Computed values

marcasite-type ruthenium diarsenide; r²SCANh; atomic volume 16.6 Å3/atom [experimental value: volume 16.61 Å³/atom (diffraction)]
NbWSi4 (space group C2/m); r²SCAN; E_f -0.37 eV per atom
AlInMg₄Pd₂ (space group P-6m2); r²SCAN; imaginary part of the dielectric constant due to interband transitions at 0.5 eV 40; imaginary part of the dielectric constant due to interband transitions at 0.75 eV 17; imaginary part of the dielectric constant due to interband transitions at 1 eV 10; imaginary part of the dielectric constant due to interband transitions at 1.25 eV 9.7; imaginary part of the dielectric constant due to interband transitions at 1.5 eV 15; imaginary part of the dielectric constant due to interband transitions at 2 eV 20
KLiS (space group P-6m2); PET-MAD-S 1.6+D3(BJ) (machine-learned potential); G_H 21.42 GPa; VRH Young's modulus 51.97 GPa; elastic stiffness c11 70.66 GPa; elastic stiffness c12 19.43 GPa; elastic stiffness c13 10.01 GPa; elastic stiffness c33 55.35 GPa
Cd₂MgTe₃ (space group Cc); HSE06; calculated energy band gap 2.18 eV
AsCr₂O₆Tc (space group P1); r²SCAN+U; hole effective mass m_h* at 19° from the b* axis 3.1 mₑ; hole eff. mass (8° from [11−1]) 6.4 mₑ; hole eff. mass (15° from [101]) 15 mₑ
Ca₂Ge₂In₃ (space group Cmmm); r²SCAN; absorption cross section per unit volume of a small sphere in water from 400 to 700 nm 19 μm²/μm³; absorption cross section per unit volume of a small sphere in water from 700 to 1350 nm 4.2 μm²/μm³
CaScMg4 (space group C2/m); r²SCAN; imaginary part of the dielectric constant due to interband transitions at 3 eV 8.5; imaginary part of the dielectric constant due to interband transitions at 5 eV 2.6